First-principles data

formula, space group, system, theory, remark, result, measured
Ba2Ca2As2O, I4/mmm, -, HSE06, -, computed E_gap 1.09 eV, -
CoAl3O6, R3, -, r²SCAN+U, -, mass per unit volume 4.60 g/cc; E_hull (compound itself excluded from the hull) 22 meV/atom, -
Al3C2N3, Cm, -, PBE, -, net magnetic moment μ 0.00 μ_B/atom, -
Ba2CuO2Br, R-3m, -, r²SCAN+rVV10, -, volume per atom 25.7 Å3/atom, volume = 25.94 Å³/atom (diffraction)
Li5Ni2F12, P1, -, r²SCAN+U, -, volume per atom 9.5 Å3/atom, -
barium copper sulfide fluoride (BaCuSF), Cmcm, -, r2SCAN, -, formation enthalpy -2.27 eV atom⁻¹, -
LiPdAl2, Fm-3m, -, PBEsol, without LO-TO splitting, highest Γ-point phonon frequency 434 cm^-1, -
half-Heusler HfPtGe, F-43m, -, LDA, -, volume per atom 18.6 Å3/atom, -
Sc2CoGe2, C2/m, -, r2SCAN, -, bulk elastic modulus 111 GPa, -
TaMoC2, P-6m2, -, PBEsol, -, elastic Debye temperature θ_D 613.9 K, -
LiLaC4, C2, -, r2SCAN, -, computed E_gap 2.35 eV, -
PdSiGe, I-4m2, -, r2SCAN, -, DOS near E_F (about ±0.2 eV) 0.505 states/eV per atom; mean Fermi velocity ⟨v_F⟩ 7.646 10⁵ m/s; Hill-averaged shear modulus G_H 6.81 GPa; E_Hill 20.02 GPa; C11 137.2 GPa; C12 105.0 GPa, -
ditin trioxide (Sn2O3), R-3, -, r2SCAN, -, mass per unit volume 5.34 g/cc; cohesive energy 4.63 eV atom⁻¹, -
AuIn2, Fm-3m, (331) surface, r²SCAN+rVV10, -, work function Φ 4.30 eV, -
NbWC, Pmn2_1, -, PBEsol, -, lowest optical phonon frequency at Γ (imaginary shown as negative) 132.3 cm^-1; electron-phonon coupling constant λ 0.429; 300 K electron mean free path 6.196 nm, -
AlGeSe, P-3m1, -, HSE06+D3, -, computed E_gap 1.07 eV, -
LiScTe2, P3m1, -, r²SCAN+rVV10, -, net magnetic moment μ 0.00 μ_B/atom, -
PbAg2S2, P-3m1, -, r2SCAN, -, electron band mass 0.18 m_e, -
Ba2Cl3F, Pn-3m, -, PBEsol, -, "ε_∞ (isotropic average) 2.881; n_avg (long-wavelength limit, mean over directions) 1.697; Δn (n_e − n_o) 0.000", -
NbGeB (010), Cmcm, -, r²SCAN+rVV10, -, work function Φ 4.46 eV, -
RbCoGe2O6, C2/c, -, r²SCAN+rVV10, -, net magnetic moment μ 0.00 μ_B/atom, -
gamma′-gallium monoselenide, R-3m, -, "r²SCAN+D4, averaged at 300 K", -, average hole effective mass 0.38 m_e, "GaSe (phase not stated): hole mass = 0.5 m_e (density-of-states, approximate value, p-type, Hall constant)"
Ta9Ni2Os2C7, I4/mmm, -, r2SCAN, -, net magnetic moment μ 0.00 μ_B/atom, -
I-copper tungsten selenide, -, -, r²SCAN+rVV10, -, net magnetic moment μ 0.00 μ_B/atom, -